DFT results

When Ba2TiNbSe6 (space group P-3m1) is calculated with DFT-PBE, the calculated band gap is 0.00 eV.
In experiments on TaN (P-62m), the volume is 11.34 Å³/atom (diffraction). When TaN (space group P-62m) is calculated with SevenNet-l3i5 (machine-learned potential), the V/N is 11.6 Å³/atom.
We ran r²SCAN linear response, Monte Carlo on Sr3Os2Tc2O12 (space group R32) (transition: Néel) and found that its Néel temperature from linear-response theory is 872 K.
When Ta3Ni4P4 (space group Pm) is calculated with r²SCAN, from the Fermi surface, the direction-averaged plasma frequency is 2.23 eV.
Experiment gives BaCd2P2 (P-3m1) a band gap of 1.46 eV (powder, photoluminescence). When BaCd2P2 (space group P-3m1) is calculated with WC, the calculated band gap is 0.75 eV.
As measured, Cs2LiYCl6 (Fm-3m) has a band gap of 7.5 eV (estimate from optical spectroscopy). We ran hybrid DFT (HSE06) on Cs2LiYCl6 (space group P-3m1) and found that its calculated band gap is 6.36 eV.
When KC2N3 (space group C2) is calculated with DFT (r2SCAN), the electronic contribution to the dielectric constant from r2SCAN is 2.27.
When NaLiHg2Bi2 (space group P-3m1) is calculated with DFT (r2SCAN), the V/N is 27.5 Å³/atom.
We ran DFT (r2SCAN) on Ta2NiP (space group Amm2) and found that its V/N is 14.2 Å³/atom.
We ran r²SCAN with spin-orbit coupling on In2TeSe2 (space group I4_1md) and found that its VB-edge spin splitting Δ_v from r2SCAN is 0.000 meV, its r2SCAN-calculated Rashba SOC parameter α of the VB edge is 0.04 eV Å, its r²SCAN spin-splitting energy ΔE at the CBM is 5 meV, its Rashba parameter at the conduction band minimum (r2SCAN) is 0.32 eV Å and its r²SCAN single-axis weight of the spin polarisation at the bottom of the conduction band is 50 %.
When BiScWO6 (space group P3) is calculated with DFT (r2SCAN), the heat of formation is -2.49 eV per atom.
When Sb2O3 (Fd-3m) is measured, the volume is 17.34 Å³/atom (diffraction). When Sb2O3 (space group C2/m) is calculated with r²SCAN+rVV10, the V/N is 17.3 Å³/atom.
When tetragonal LaC2 (space group I4/mmm) is calculated with DFT (r2SCAN), the min. optical phonon freq. at Γ (imag. as negative) is 281.8 cm^-1.
We ran DFT (r2SCAN) on Ra2Pb(BO3)2 (space group C2/m) and found that its electron effective mass m* is 0.89 m_0.
We ran DFT (LDA) on a sheet of InSe (space group R3m) (2 layers) and found that its cleaving energy is 0.17 J/m^2.
We ran DFT (r2SCAN) on Gd2RhIr (space group Fm-3m) and found that its heat of formation is -0.79 eV per atom.
We ran DFT-PBEsol on AlNbCO (space group P3m1) and found that its direction-averaged ρλ is 31.11 10⁻¹⁶ Ω m², its resistivity–mean free path product in the basal plane is 33.64 10⁻¹⁶ Ω m², its ρλ product along [001] is 27.04 10⁻¹⁶ Ω m², its Poisson's ratio (Voigt–Reuss–Hill average) is 0.324, its longitudinal sound velocity v_l (polycrystalline) is 6.926 km s⁻¹ and its isotropic aggregate V_S is 3.533 km s⁻¹.
We ran PET-OMAD-S (machine-learned potential) on Sc3InC (space group Pm-3m) (with the lattice vectors of Ti3InC) and found that its B_0 is 212 GPa.
We ran DFT (r2SCAN) on KFeP (space group P4/nmm) (nonmagnetic calculation) and found that its V/N is 25.0 Å³/atom.
We ran DFT (r2SCAN) on Ca3Ag2 (space group R-3) and found that its net magnetic moment μ is 0.00 Bohr magnetons per atom.
We ran DFT (r2SCAN) on Ta2Be3Ga (space group P6_3/mmc) and found that its crystal density is 10.31 g/cm^3, its energy of cohesion is 5.35 eV per atom and its density of states at the Fermi level is 0.39 per eV per atom.
We ran DFT (r2SCAN) on Zn2Al (space group Cmmm) and found that its calculated band gap is 0.00 eV.
When Ba3GeCl2 (space group Immm) (no spin) is calculated with HSEsol, the V/N is 35.3 Å³/atom.
We ran DFT (r2SCAN) on BaB2C2 (space group P4/mbm) and found that its V/N is 13.3 Å³/atom.
We ran DFT (r2SCAN) on W2CoNiSi2 (space group Cmcm) and found that its B_0 is 297 GPa.
We ran DFT-PBE on a neutral vacancy on the yttrium sublattice in YAl2N3 (space group P-3m1) (simulation box of 24 atoms) (remark: doubtful: the moment doesn't fit the electron count, so bands are partly filled on this k-mesh) and found that its net magnetic moment of the simulation cell (spin only) is 2.706 Bohr magnetons and its largest local spin magnetic moment μ_spin is 0.203 Bohr magnetons.
We ran DFT-PBEsol on AuSbTeSe (space group R3m) and found that its average DOS within approximately ±0.2 eV of the Fermi level is 0.332 states/eV per atom and its average Fermi velocity is 9.267 10⁵ m/s.
When Ho2SeS2 (space group Immm) is calculated with hybrid DFT (HSE06) (remark: 4f levels left out), the calculated band gap is 2.59 eV.
We ran DFT-PBEsol on TiTaRhAl (space group P4mm) and found that its min. optical phonon freq. at Γ (imag. as negative) is 116.8 cm^-1, its ab-plane electron-phonon resistivity at 300 K is 38.70 uOhm cm, its phonon-limited electrical resistivity ρ_c at 300 K is 47.27 uOhm cm, its electron-phonon coupling constant λ is 0.422 and its electronic mean free path at T = 300 K is 4.291 nm.
When W is calculated with RPBE, the average DOS within approximately ±0.4 eV of the Fermi level is 0.467 states/eV per atom.
When NaAlSiS4 (space group I-4) is calculated with an optimally tuned hybrid, the calculated band gap is 6.24 eV.
We ran G0W0 from r²SCAN on PtGe2O6 (space group P4_2/mnm) and found that its smallest direct quasiparticle gap from G0W0 on top of r2SCAN is 3.64 eV and its difference between the direct and fundamental band gaps (G0W0 from r2SCAN) is 0.04 eV.